* wurtzite gallium(III) nitride in P63mc, No. 186: HISS cell volume per atom 11.1 Å3/atom [observed: volume = 11.52 Å³/atom (diffraction)]
* VNbO5 in P21/c, No. 14: DFT-r2SCAN cell volume per atom 16.3 Å3/atom